Simulation summary

formula & symmetry & case & theory & cell volume per atom [Å³ per atom] & lab value \\
\hline
MgZnTe$_2$ & P$\bar{4}$m2 & - & MACE-MPA-0 (machine-learned potential) & 32.1 & - \\
Pt$_2$Ge$_2$TeSe & P2$_1$ & (4,4) superlattice & HSE06 & 19.4 & - \\
Cs$_2$ZrI$_4$Cl$_2$ & C2/m & - & r2SCAN+rVV10 & 39.1 & - \\
4H-carborundum & P6$_3$mc & under 2.5 GPa & r2SCAN & 10.2 & SiC (R3m) at ambient pressure: volume 10.36 Å³/atom (diffraction) \\
InGaN2 & R3m & +2% biaxial strain in the (0001) plane & PBEsol & 13.8 & - \\
Mg$_2$RhIrO$_6$ & R3 & - & r2SCAN & 10.3 & - \\
Na$_2$SrCdF$_6$ & P2$_1$/c & - & r2SCAN & 15.1 & - \\
PbGeSi$_2$O$_8$ & Immm & - & LDA & 9.5 & - \\